Q: What does GGA-PBEsol give for an aluminum substitutional on zinc (site 2 of 2) in MgO₈Zn₇ (I4̄m2, tetragonal) (1/14 substitution)?
A: The cell parameter a is 6.451 angstrom, the unit-cell parameter c is 9.096 angstrom, the mean dopant–neighbour distance over the 4 closest atoms is 1.805 angstrom and the relative variation of the volume per atom is -0.116 %.

Q: What does r²SCAN give for an arsenic substitutional on titanium in α2-trititanium aluminide (1/18 substitution)?
A: The cell parameter a is 5.764 angstrom, the unit-cell parameter c is 4.617 angstrom, the mean dopant–neighbour distance over the 12 closest atoms is 2.849 angstrom and the relative variation of the volume per atom is -0.654 %.

Task: estimate the r²SCAN result for Ge₂Ta₂Ti (P4/mbm, tetragonal).
Answer: cell parameter a 6.749 angstrom, unit-cell parameter c 3.568 angstrom, calculated density 11.34 g/cm3 and nearest-neighbor distance averaged over all atoms 2.586 angstrom

Task: estimate the r²SCAN result for B19 WIr (Pmma) (-2.25% biaxial strain in the (010) plane).
Answer: cell parameter a 4.357 angstrom, unit-cell edge length b 2.805 angstrom, unit-cell parameter c 4.718 angstrom, calculated density 21.66 g/cm3, nearest-neighbor distance averaged over all atoms 2.684 angstrom and smallest first-neighbour distance of iridium 2.684 angstrom
In the lab, WIr (Pmma) shows a = 4.452, b = 2.76, c = 4.811 Å (diffraction, on the paper's own axes).